Simulation summary

With DFT-HSE06, we obtain for a complex of a fluorine substitutional on oxygen and hydrogen in an interstitial position in low quartz (SiO$_2$) a spin magnetic moment in the +2 charge state of 0 μB, a spin magnetic moment in the 0 charge state of 0 μB and a spin magnetic moment in the -2 charge state of 0 μB.
With r2SCAN+rVV10, we obtain for the (10-11) surface of Sb3 Tb5 [P6$_3$/mcm, no. 193] (top layer 2 Tb, then Sb) an E$_{vac}$ − E$_F$ of 3.0 eV.
With PET-OMat-S (machine-learned potential), we obtain for InGa3Sb4 [Pmm2] a VRH shear modulus G of 24.19 GPa, a Young's modulus (Voigt–Reuss–Hill average) of 60.69 GPa, a Poisson's ratio (Hill) of 0.254, an estimated Vickers hardness (empirical correlation) of 3.653 GPa, a longitudinal acoustic velocity (polycrystalline average) of 3.711 km s⁻¹ and a transverse elastic wave velocity in the polycrystal of 2.130 km s⁻¹.
With r2SCAN+rVV10 shifted to the HSE06 gap, we obtain for C$_{24}$H$_{18}$N$_6$ [P-1, no. 2] a refractive index in the long-wavelength limit of 2.72, an electronic contribution to the dielectric constant of 7.42, an optical birefringence (λ → ∞) of 1.455, a Δn at 589 nm of 3.217 and an energy at which direct absorption first reaches 1 per micrometre of 0.53 eV.
Calculations on Cu1 O6 Te1 Ti1 [C2/c, no. 15] with DFT-r2SCAN yield an elastic modulus c$_{11}$ of 277 GPa, an elastic modulus c$_{12}$ of 121 GPa, an elastic modulus c$_{13}$ of 49.3 GPa, an elastic modulus c$_{22}$ of 180 GPa, an elastic modulus c$_{23}$ of 9.3 GPa and an elastic modulus c$_{33}$ of 122 GPa.
Calculations on a complex of oxygen in an interstitial position and oxygen in an interstitial position in Ge-I with DFT-HSE06 yield a spin magnetic moment in the 0 charge state of 0 μB.
With DFT-r2SCAN, we obtain for Ni3 P1 Sr4 [Pmm2, no. 25] (on the lattice of Sr4Pt3P) a θ$_D$ from elastic constants of 224.4 K.
Calculations on In1 N1 Y3 [P6$_3$/mmc, no. 194] with DFT-r2SCAN yield an optical dielectric constant (real part, 633 nm) of 3.0 and an imaginary relative permittivity (2nk) at 633 nm of 15.
With DFT-r2SCAN, we obtain for Ac3Tc2O10 [C2/m] an effective mass of holes at an angle of 5° to [101] of 5.2 m_0, an effective mass of holes in the b direction of 9.8 m_0 and an effective mass of holes at an angle of 12° to [10−1] of 32 m_0.
With r2SCAN+rVV10, we obtain for Cs2AgBaBr5 [Cmc21] an average Cs Bader charge of 0.84 e, an average Ag Bader charge of 0.44 e, an average Ba Bader charge of 1.55 e and an average Br Bader charge of -0.73 e.
With r2SCAN+rVV10, we obtain for AlB2-type YSi$_2$ (10-10)/InGaN$_2$ (100) [wurtzite (11-20)] a minimum distance across the interface d$_{min}$ of 1.76 Å and a potential step due to the interface dipole of 0.861 eV.
Calculations on Ga1 O3 Sc1 [R-3, no. 148] (at 300 K) with DFT-r2SCAN yield a phonon frequency at which cumulative κ$_{lat}$ reaches 50% of the total of 83 cm^-1 and a phonon frequency at which cumulative κ$_{lat}$ reaches 90% of the total of 228 cm^-1.
Calculations on C2 Ge1 P1 Ti4 [P-6m2, no. 187] with MS-B86bl (remark: doubtful: it includes the strain energy of another functional's geometry) yield an E$_f$ of -1.0 eV atom⁻¹.
With DFT-PBEsol, we obtain for C1 Cd1 N2 [R-3m, no. 166] a volume of 13 Å^3/atom. As measured, C1 Cd1 N2 (R-3m) has a volume of 13.10 Å³/atom (diffraction).
Calculations on Heusler ScNi$_2$Sn with DFT-PBEsol yield an electrical resistivity at 300 K of 40 μΩ·cm.
With r2SCAN shifted to the HSE06 gap, we obtain for lead barysilite (Pb$_3$Si$_2$O$_7$) a RI at 589 nm (polarization ⊥ c) of 2.03 and a refractive index n$_c$ at 589 nm of 2.02. As measured, Pb3Si2O7 (R-3c) has a refractive index of 2.07 (barysilite, at 589 nm, in the basal plane) and a refractive index of 2.05 (barysilite, at 589 nm, along c).
With r2SCAN+rVV10 with HSE06 band edges, we obtain for a missing carbon atom in C$_9$H$_{10}$N$_4$S$_2$ [P-1, no. 2] (site 2i at 0.09 0.72 0.44) a (0/1-) acceptor level above the valence band of 2.77 eV and a (0/1-) acceptor level below the conduction band of 1.43 eV.
With DFT-PBEsol, we obtain for the (110) surface of Mn1 Ni2 Sc3 [P4/mmm, no. 123] (6.6 Å film) a density of states within about 0.2 eV of the Fermi energy of 0.983 states/eV per atom, a DOS spin polarization near E$_F$ of -24.11 % and a maximum local spin moment of 2.959 μB.
Calculations on In2 Nb1 Ni9 [P4/mmm, no. 123] with DFT-r2SCAN yield a DOS at E$_F$ of 0.54 per eV per atom.
With DFT-r2SCAN, we obtain for Ba1 Pt5 Sn3 [Cmcm, no. 63] a L* value of 78, a redness (a*) of -1, a yellowness (b*) of 5 and a CIELAB chroma of 5.
Calculations on Al2 Mg1 Pd4 Y1 [R-3m, no. 166] with DFT-r2SCAN yield a shortest Mg–Pd bond length of 2.53 Å, a shortest Pd–Al bond length of 2.61 Å and a shortest Y–Pd bond length of 2.96 Å.
With r2SCAN+rVV10, we obtain for Ga1 Ni1 Te2 [P3m1, no. 156] a volume of 25 Å^3/atom.
Calculations on Co2 Mo1 [P6$_3$/mmc, no. 194] with MACE-MPA-0 (machine-learned potential) yield a C$_{44}$ of 85.28 GPa, a Poisson's ratio (Hill) of 0.304, a longitudinal acoustic velocity (polycrystalline average) of 5.874 km s⁻¹, a transverse elastic wave velocity in the polycrystal of 3.116 km s⁻¹ and a θ$_D$ from elastic constants of 451.4 K.
Calculations on Cu2HgSiSe2S2 [C2] (temperature: 600, bands: hse06, doping: 19) with Boltzmann transport at a constant relaxation time (r2SCAN's bands fitted to HSE06's, with spin-orbit coupling) yield a thermoelectric power from the band structure alone for 10¹⁹ holes/cm³ at 600 K of 419 μV/K, a conductivity mass of holes (p = 10¹⁹ cm⁻³, T = 600 K) of 0.66 m_0, a N$_v$*K* for 10¹⁹ holes/cm³ at T = 600 K of 2.8, a power factor S²σ at optimal hole doping at 600 K for a relaxation time of 10 fs of 48.4 μW/(cm K²), a best-axis power factor S²σ at optimal hole doping at 600 K for a relaxation time of 10 fs of 59.5 μW/(cm K²) and a ratio of the maximum p-type power factor along the best axis to the worst-axis power factor at the same carrier concentration and 600 K of 1.5.